Calculations on Pb4Cu(SO4)2(OH)6 [P-1] with r2SCAN yield an electron mass (at 11° from [011]) of 20 m_e and an electron mass (at 12° from a) of 44 m_e.
With HSE06, we obtain for the (1 1 0) BaCrF5 surface [P2_12_12_1] (a half-occupied layer of F termination above a half-occupied layer of F and F, from the bulk band edges) a surface electron affinity of 2.63 eV.
Calculations on RbTlGa2Cl8 [R-3] with r2SCAN+rVV10 yield a field gradient Vzz (Rb) of 0.91 ×10²¹ V/m², a field gradient's asymmetry (Rb) of 0.00, a quadrupole coupling size (Rb) of 2.94 MHz, a highest NQR line (Rb) of 1.47 MHz, a field gradient Vzz (Tl) of -8.73 ×10²¹ V/m² and a field gradient's asymmetry (Tl) of 0.00.
Calculations on amorphous In0.57Ga0.43O1.5 with r2SCAN+rVV10 (remark: a learned potential made the glass) yield a mean Born charge (Ga) of 2.97 e, a mean Born charge (In) of 3.25 e and a mean Born charge (O) of -2.08 e.
With r2SCAN+rVV10, we obtain for P63/mmc V2AlC(0001) on P63mc ZnO(11-20) (remark: this method failed a lab check: work of separation) a work of separation of 3.89 J/m².
Calculations on ZrTaSi [Pnma] with r2SCAN yield an electrons per atom (filled shells, Zr 4d) of 3.1, a band centre from the Fermi level (filled shells, Zr 4d) of -1.77 eV, an electrons per atom (filled shells, Ta 5d) of 4.1, a band centre from the Fermi level (filled shells, Ta 5d) of -1.82 eV, an electrons per atom (filled shells, Si 3p) of 3.0 and a band centre from the Fermi level (filled shells, Si 3p) of -2.93 eV.
Calculations on Y3CoZn2 [P4/mmm] (P = 3 GPa) with LDA yield a volume of 19.0 Å³/atom.
With GFN1-xTB (tight binding), we obtain for CaTi2O4 [Cmcm] (+1.5% shear strain between [100] and [001]) a density of states within about 0.4 eV of the Fermi level of 0.841 states/eV per atom, an energy relative to the unstrained cell of 0.176 meV/atom and a shear stress of 0.802 GPa.
Calculations on In2WO3 [Cmcm] (spin polarization neglected) with r2SCAN yield a computed band gap of 0.00 eV.
With PET-OMat-S (machine-learned potential), we obtain for substitutional Ge on the Sn site in Ag3SnSe3 [R-3] (1/4 substitution) a substitution energy of 0.62 eV.
Calculations on Re5B6 [Cmmm] with r2SCAN yield a bulk modulus of 367 GPa.
Calculations on Sn3Se2S2 [C2/m] with r2SCAN+rVV10 and r2SCAN yield an electron Frohlich coupling of 1.01, an electron polaron binding of 24 meV, an electron polaron mass of 0.49 m_e, a hole Frohlich coupling of 1.47, a hole polaron binding of 38 meV and a hole polaron mass of 1.4 m_e.
With PBEsol, we obtain for Rh3Cu3Ni2 [Amm2] an energy of formation of 0.12 eV/atom.
With r2SCAN, we obtain for YRuF6 [R-3] a field gradient Vzz (Y) of -1.12 ×10²¹ V/m², a field gradient's asymmetry (Y) of 0.00, a field gradient Vzz (Ru) of 20.7 ×10²¹ V/m², a field gradient's asymmetry (Ru) of 0.00, a quadrupole coupling size (Ru) of 231 MHz and a highest NQR line (Ru) of 69.2 MHz.
With r2SCAN, we obtain for CaMgSn [Pnma] a states at Fermi level with spin-orbit coupling of 0.05 per eV per atom.
With r2SCAN, we obtain for Pd5Sn [Cmme] an interband ε2 (0.5 eV) of 120, an interband ε2 (0.75 eV) of 64, an interband ε2 (1 eV) of 49, an interband ε2 (1.25 eV) of 36, an interband ε2 (1.5 eV) of 27 and an interband ε2 (2 eV) of 18.
Calculations on Na3InO3 [P-1] with Boltzmann equation in r2SCAN yield a share of the lattice thermal conductivity that is tunnelling between modes at 300 K by the Boltzmann equation in r2SCAN of 14.74 %, a ratio of the best direction's lattice thermal conductivity to the worst's at 300 K by the Boltzmann equation in r2SCAN of 1.53, a lattice thermal conductivity in its worst direction at 300 K by the Boltzmann equation in r2SCAN of 2.17 W/(m K), a mean width of the phonons, as a share of their frequency, at 300 K by the Boltzmann equation in r2SCAN of 4.06 % and a mean lattice thermal conductivity at 300 K by the Boltzmann equation in r2SCAN of 2.59 W/(m K).
Calculations on Ba2ZnBiAs [P2_1/m] with HSE06 + SOC yield a undoped Seebeck coefficient (300 K) of 473 μV/K, a undoped Seebeck coefficient (600 K) of 212 μV/K and a undoped Seebeck coefficient (900 K) of 130 μV/K.
With r2SCAN, we obtain for amorphous Ge61Ti39 oxide (remark: a learned potential made the glass) a static dielectric constant of 10.053.
Calculations on Be3CdSeTe3 [R3m] with PBEsol yield a mean electron mass of 0.36 m_e.
With PBE0, we obtain for substitutional La on the Zr site paired with substitutional Ta on the Zr site in m-ZrO2 a transition level above valence band (+1/0) of 0.96 eV and a transition level above valence band (0/-1) of 5.12 eV.
With r2SCAN, we obtain for Cs3PbZn2F9 [P-3m1] a volume of 17.0 Å³/atom.
Calculations on Te [P3_121] (+1% [0001] uniaxial strain, lateral dimensions fixed) with PBEsol (remark: doubtful: it relaxed to a cell whose proportions differ from the given one's by over 8%; without LO-TO splitting) yield a top optical phonon of 124 cm-1. As measured, unstrained Te (P3221) has a highest zone-centre phonon of 141 cm⁻¹ (Raman at room temperature).
With r2SCAN, we obtain for Na6Ti14N21 [P-3] a bulk modulus of 155 GPa.